DFT results

[LAK] Ni3TeO6 (R3): mean atomic volume = 11 Å^3/atom [experiment: volume = 10.34 Å³/atom (diffraction)]